Calculated properties

| crystal | symmetry | case | functional | result | experimental value |
|---|---|---|---|---|---|
| ZrTi$_{2}$Ni$_{4}$As$_{4}$ | Pm, No. 6 | - | r2SCAN | electron occupation of the 4s subshell per arsenic atom 1.6; band center ε_4s − E$_{F}$ of occupied As states -12.29 eV; electron occupation of the 4p subshell per arsenic atom 3.9; band center ε_4p − E$_{F}$ of occupied As states -4.49 eV | - |
| Bi$_{2}$MnSe$_{4}$ | C2/m, No. 12 | - | HSE06 | CBM effective mass 0.29 m₀ | - |
| Zr2CuZn6 | P-3m1 | - | r2SCAN | rigidity modulus 30.5 GPa; Young modulus 83.9 GPa; Poisson's ratio (μ) 0.38; crystal density 7.53 g/cm3; bulk modulus (K) 112 GPa; A^U 3.9 | - |
| BaMn2Sb2 | I4/mmm | - | revPBE | m$_{spin}$(Mn) 3.83 μB | ordered moment = 3.83 μB (tetragonal ThCr2Si2-type, single crystal, for Mn, 6 K, single-crystal neutron diffraction) |
| Zr$_{2}$Pd$_{2}$Cu$_{2}$InAl | P$\bar{4}$m2, No. 115 | - | r2SCAN | formation energy from the elements -0.6 eV atom⁻¹ | - |
| P$\bar{4}$m2 AlInP$_{2}$(100) [zincblende (110)] on top of F$\bar{4}$3m BN(110) | - | - | r2SCAN+rVV10 | interface separation energy 0.59 J m-2; shortest nearest-neighbor distance across the interface 1.87 Å; interfacial dipole shift -0.10 eV | - |
| Ta$_{2}$WNi$_{9}$ | I4/mmm, No. 139 | - | r2SCAN | B$_{0}$ 253 GPa | - |
| C$_{13}$H$_{13}$ClFNO$_{6}$ | P2$_{1}$, No. 4 | - | r2SCAN+rVV10 | conduction-band density-of-states effective mass 26 m₀; effective DOS N$_{c}$ (T = 300 K) 3.3e+21 per cm³; spacing of the two lowest CBs 0.00 eV; effective mass of holes 14 m₀; hole density-of-states effective mass 11 m₀; effective valence band density of states (300 K) 8.6e+20 per cm³ | - |
| CaLaSe$_{2}$ | I4$_{1}$/amd, No. 141 | - | r2SCAN+rVV10 | shortest Ca–Se bond length 2.92 Å; shortest La–Se bond length 3.00 Å | - |
| Al$_{4}$VO$_{7}$ | Cmcm, No. 63 | - | r2SCAN+U | max. atomic-sphere spin moment m$_{s}$ 2.27 μB | - |
| Sr2AlNbO6 | Fm-3m | +3.6% uniaxial strain along [111] | PBEsol | ΔE vs. the undeformed cell 13.15 meV atom⁻¹; uniaxial stress (+ tensile, − compressive) 9.883 GPa | - |
| Au$_{6}$ZnAl$_{2}$ | Fmmm, No. 69 | - | r2SCAN | Re(ε) at 633 nm -19; imaginary part of the dielectric function at 633 nm 13 | - |
| Ti$_{4}$SnGeN$_{2}$ | P$\bar{6}$m2, No. 187 | - | r2SCAN | DOS at E$_{F}$ 0.62 per eV per atom | - |
| W$_{2}$Cr$_{3}$Mn | R$\bar{3}$m, No. 166 | - | r2SCAN | electric field gradient (EFG) V$_{zz}$ at tungsten nuclei 3.30 ×10²¹ V/m²; EFG asymmetry parameter η at the W site 0.18; electric field gradient (EFG) V$_{zz}$ at chromium nuclei 2.51 ×10²¹ V/m²; EFG asymmetry parameter η at the Cr site 0.28; magnitude of the Cr quadrupole coupling constant 9.11 MHz; frequency of the uppermost Cr NQR line 4.61 MHz | - |
| C$_{8}$H$_{18}$N$_{3}$OP | P$\bar{1}$, No. 2 | - | r2SCAN+rVV10 | CBM effective mass 1.70 m₀ | - |
| MgLiCuSnS$_{4}$ | I$\bar{4}$, No. 82 | biaxially strained by +3% in the (001) plane | r2SCAN | mean atomic volume 22 Å³ per atom | - |